First-principles data

crystal  symmetry  case  theory  remark  result  experiment
LiGdCl4  I41/a  at 300 K  r2SCAN meta-GGA  -  lattice thermal conductivity (κl) along [100] 1.5 W m⁻¹ K⁻¹; κph ∥ b 1.5 W m⁻¹ K⁻¹; lattice part of the thermal conductivity along c 1.6 W m⁻¹ K⁻¹  -
FePS  P21/c  -  TASK  -  calculated energy gap 0.67 eV  band gap 0.25 eV (arsenopyrite type, ceramic, thermal gap, from data above 500 K, resistivity versus temperature)
RbLi(BH4)2  Cmc21  holes  HSE06 with spin–orbit coupling  The holes are so heavy that they may hop rather than move in bands, which the calculation assumes  Seebeck coefficient (1e+18 cm⁻³ doping, 900 K) 902 uV/K; Seebeck coefficient (1e+19 cm⁻³ doping, 900 K) 703 uV/K; Seebeck coefficient (1e+20 cm⁻³ doping, 900 K) 505 uV/K; Seebeck coefficient (1e+21 cm⁻³ doping, 900 K) 306 uV/K  -
La2Cu2In  P4/mbm  -  r2SCAN meta-GGA  -  In 5s electron count per atom (filled states) 1.2; EF-referenced center of mass of the occupied In 5s partial DOS -5.36 eV; In 5p electron count per atom (filled states) 2.2; EF-referenced center of mass of the occupied In 5p partial DOS -1.59 eV  -
AuInSn  F-43m  -  r2SCAN meta-GGA  -  PDOS(EF) of gold 5d orbitals per eV per atom of Au 0.087; PDOS(EF) of indium 5s orbitals per eV per atom of In 0.13; PDOS(EF) of indium 5p orbitals per eV per atom of In 0.23; PDOS(EF) of tin 5s orbitals per eV per atom of Sn 0.075; PDOS(EF) of tin 5p orbitals per eV per atom of Sn 0.33  -
zinc-blende CdSe  -  uniaxial [111] strain of +1.5%  Stillinger-Weber (force field)  -  mean atomic volume 27.9 Å³ per atom  unstrained CdSe (P63mc): volume 28.05 Å³/atom (diffraction)
Sr4Cl3FAt4  I-42m  -  r2SCAN+D3(BJ)  -  mean atomic volume 31.6 Å³ per atom  -
SrY2S4  Fd-3m  -  r2SCAN+rVV10  -  dNN(Y–S) 2.75 Å; dNN(Sr–S) 2.82 Å  -